Rb2PdF5 in P4/mmm, +2.4% biaxial strain in the (100) plane by HSE06 -> mean atomic volume 20.9 Å³/atom
BiTeI in F-43m by HSE06 with spin-orbit coupling -> calculated Eg 1.16 eV [experiment: BiTeI (trigonal polar layered, P3m1): band gap = 0.36 eV (optical spectroscopy)]
PtCu6In in P-6m2, at 10 GPa by BEEF-vdW -> mean atomic volume 13.0 Å³/atom
Ca2Ni5Cu5 in Pmmm by r2SCAN -> ρλ along the worst axis 23.7 ×10⁻¹⁶ Ω m²
RaGa4O7 in Pnma by r2SCAN -> mean atomic volume 14.4 Å³/atom
Li6FeF8 in Immm by r²SCAN+U shifted to the HSE06 gap -> lowest photon energy with direct absorption coefficient α_dir ≥ 10 μm⁻¹ 8.95 eV, direct contribution to the absorption coefficient at 589 nm 0.00 per μm, photovoltaic efficiency limit of a 0.5 μm film from direct optical transitions 0.0 %
Cd4Hg2S4TeSe in P1, +1.5% biaxial strain in the (001) plane by MACE-MPA-0 (machine-learned potential) -> mean atomic volume 29.2 Å³/atom
ScTiGe4 in Amm2 by r2SCAN -> absorption cross section per particle volume (C_abs/V) for a small sphere immersed in water, 400 to 700 nm 11 μm²/μm³, absorption cross section per particle volume (C_abs/V) for a small sphere immersed in water, 700 to 1350 nm 4.0 μm²/μm³
B3ON2F in P21/c by HSE06 -> calculated direct band gap 6.41 eV
Fe3O2(O2)3 in R-3m by r²SCAN+U -> O–O nearest-neighbor distance 1.38 Å, nearest-neighbour bond length d(Fe–O) 1.93 Å
ScNbB2 in Amm2 by SevenNet-l3i5 (machine-learned potential) -> minimum optical phonon frequency ω_min at the Γ point (imaginary modes negative) 213.7 cm⁻¹
SrMgSi2P4 in I-4 by r2SCAN (remark: signs depend on the cell's orientation) -> d14 coefficient 8.4 pC/N, d15 coefficient 1.4 pC/N, d31 coefficient 3.7 pC/N, d36 coefficient 55.5 pC/N
NaLiY2F8 in Cmcm by r2SCAN -> frequency of the strongest IR mode 351 cm⁻¹, absolute infrared intensity of the most intense band 347 km/mol, sum of IR intensities 3448 km/mol, frequency of the highest polar LO mode 585 cm⁻¹
Mg8Mn3O11 in R-3m by r²SCAN+U -> electron mass m* in the basal (ab) plane 0.40 m0, conduction-band effective mass along c 0.69 m0
Zn2FeIrO6 in P21/c by r²SCAN+U -> mean atomic volume 10.1 Å³/atom
InGaAs2 in Cm by MACE-MPA-0 (machine-learned potential) (remark: without LO-TO splitting) -> highest-frequency Γ mode without LO–TO splitting 235 cm⁻¹
Ba2Zn4SnSi3 in P4mm by r2SCAN -> mean atomic volume 21.8 Å³/atom
ScPdAl in Pnma by r2SCAN -> hyperbolic window width 0.00 eV, ⟨ε2^inter⟩ (800–2500 nm) 37
Sc2PtAs in Amm2 by r2SCAN -> optical reflectivity R at 450 nm 54 %, optical reflectivity R at 550 nm 47 %, optical reflectivity R at 633 nm 44 %, optical reflectivity R at 650 nm 43 %
Mn2AlC in R3m by r2SCAN -> maximum spin moment within an atomic sphere 2.34 Bohr magnetons
CaCu10In in Pmmm by r2SCAN -> DOS(EF) 0.35 per eV per atom
Sr6Ge2OS in P21/c by HSEsol -> calculated direct band gap 1.14 eV, calculated band gap in the presence of spin-orbit coupling 1.12 eV, crystal density 4.15 g/cm³, energy relative to competing phases 67 meV/atom
V8N in P42/mnm, (100) surface plane, 12.9 Å film by HSE06 -> calculated Eg 0.00 eV
CaRhRuO6 in P-31c by r²SCAN shifted to the HSE06 gap -> calculated onset–gap separation (E_onset − E_gap) 0.11 eV, lowest photon energy with direct absorption coefficient α_dir ≥ 10 μm⁻¹ 1.37 eV, direct contribution to the absorption coefficient at 589 nm 47 per μm, photovoltaic efficiency limit of a 0.5 μm film from direct optical transitions 29.2 %
beta-Si3N4 in P63/m, C on N's site next to interstitial O by HSE06 (remark: shallow levels aren't counted) -> max. stable charge state 2 e
BaGdCuFeO5 in P4mm by r²SCAN+U -> hull distance 0.0 meV/atom, crystal density 7.00 g/cm³
half-Heusler ThNiSn(100) with a cubic TiN(100) overlayer by r²SCAN+rVV10 -> shortest nearest-neighbor distance across the interface 1.83 Å, interface dipole Δ -0.880 eV
Nd5Co2O12 in C2/m by r2SCAN (remark: 4f moments left out; the magnetic order is undecided) -> site magnetic moment (max.) 1.05 Bohr magnetons, magnetisation μ0M 0.13 T, magnitude of the spin polarization at the Fermi level 100 %, energetic preference for ferromagnetism over the lowest-lying alternative ordering 0.0 meV per magnetic atom
BaSrBiSbO6 in R3, holes by r²SCAN + SOC -> S (300 K, doping 1e+18 cm⁻³) 654 μV K⁻¹, S (300 K, doping 1e+19 cm⁻³) 456 μV K⁻¹, S (300 K, doping 1e+20 cm⁻³) 262 μV K⁻¹, S (300 K, doping 1e+21 cm⁻³) 86 μV K⁻¹
Yb7Ni4InGe12 in P4/m by r2SCAN -> DOS(EF) 0.87 per eV per atom
Na3CoO3 in P-1, (100) surface plane, Na termination above Na and 2 O, from the bulk band edges by HSE06 -> VBM depth below vacuum 3.78 eV
L12 Ti3Hg by r2SCAN -> E_f -0.11 eV per atom